At the HSE level, trigonal PdNi2Cl6 (space group P-3m1) shows a theoretical direct band gap of 3.39 eV and a theoretical density of 3.34 g/cc. According to HSE, trigonal Cu2ThAs2 (space group P-3m1) has a theoretical direct band gap of 1.10 eV and a theoretical density of 8.46 g/cc. At the r²SCAN level, monoclinic SnMn2CaS6 (space group C2/m) shows a magnetic moment per atom of 0.00 μ_B/atom. According to HSE, monoclinic molybdenum dibromide dioxide (space group Cc) has a theoretical bandgap energy of 1.87 eV. According to r²SCANh, monoclinic TiLi5P3 (space group C2/c) has a theoretical direct band gap of 1.56 eV, a theoretical density of 1.96 g/cc and a formation energy ΔEcp relative to the most competing phases of 11 meV/atom. According to PBEsol against the same mixture, tetragonal Pd2CaAs2 (space group I4/mmm) (compare: mixture) has an energy above the competing phase assemblage at the GGA-PBEsol level of 8 meV/atom. According to GGA-PBE, orthorhombic NiNbB2 (space group Pnma) has an enthalpy of formation of -0.64 eV atom⁻¹. At the r²SCAN+rVV10 level, orthorhombic Bi7PdNa8Sb2 (space group Pmma) shows a theoretical bandgap energy of 0.00 eV. At the GGA-PBEsol level, In2Ga2AlP5 (space group R3m) (-3.6% biaxial strain in the (0001) plane) shows a hole effective mass (harmonic mean over directions) of 0.268 m_e, a total energy per atom referenced to zero strain of 31.45 meV/atom and a direction-averaged in-plane stress σip (positive for tension) of -6.527 GPa. At the r²SCAN level, monoclinic BiTlOF2 (space group Pm) shows an enthalpy of formation of -1.80 eV atom⁻¹. According to r²SCAN+U+rVV10, monoclinic ReMoCl7 (space group P2/c) has a theoretical density of 4.13 g/cc and a formation energy ΔEcp relative to the most competing phases of 10 meV/atom. According to PET-OMAD-S (machine-learned potential), trigonal PdCs2C2 (space group P-3m1) has an average volume per atom of 28.2 A^3/atom. In experiments on it, the volume is 29.02 Å³/atom (diffraction). At the GGA-PBE level, tetragonal BiCdLaO (space group P4/nmm) shows an average volume per atom of 24.4 A^3/atom. According to optB86b-vdW, tetragonal CaK2H2I2 (space group I4/mmm) has a theoretical density of 3.15 g/cc and a formation energy ΔEcp relative to the most competing phases of 125 meV/atom. According to r²SCANh, chalcopyrite CuBSe2 (space group I-42d) has a theoretical direct band gap of 2.31 eV, a theoretical density of 5.72 g/cc and a formation energy ΔEcp relative to the most competing phases of 5 meV/atom. At the r²SCAN level, orthorhombic SnRbF3 (space group Pmmn) shows a theoretical direct band gap of 4.12 eV. At the GGA-PBE level, cubic Ru3ZrC (space group Pm-3m) shows an enthalpy of formation of -0.36 eV atom⁻¹. At the GGA-PBEsol level, InBNSb (space group R3m) shows a softest optical mode frequency at q = 0 (negative if unstable) of 79.94 cm^-1. According to EAM (force field), cubic Cu2Au (space group Fd-3m) has an average volume per atom of 13.6 A^3/atom. At the PBE0@PBE level, wurtzite gallium nitride (+1.6% biaxial strain in the (11-20) plane) shows a theoretical bandgap energy of 3.54 eV. Experimentally, unstrained GaN (wurtzite, P63mc) has a band gap of 3.44 eV (300 K). According to GGA-PBEsol, rhombohedral ZnMgSe2 (space group R-3m) (-2.4% uniaxial strain along [0001]) has a bulk modulus B0 of 77 GPa. At the r²SCAN level, LiFe3NiP12 (space group R-3) shows a magnetic moment per atom of 0.00 μ_B/atom. According to PBEsol+DMFT at 600 K with U = 12 eV, hexagonal barium cobaltite (u: 12.0, double counting: following, kelvin: 600) has a relative DMFT spectral weight of the magnetic ions at the poorer gap edge (taken as 0 for no gap or a gap set by a wide band) of 0.0 %. According to r²SCAN+rVV10, orthorhombic antimonyl iodide (space group Pnma) has an enthalpy of formation of -0.95 eV atom⁻¹.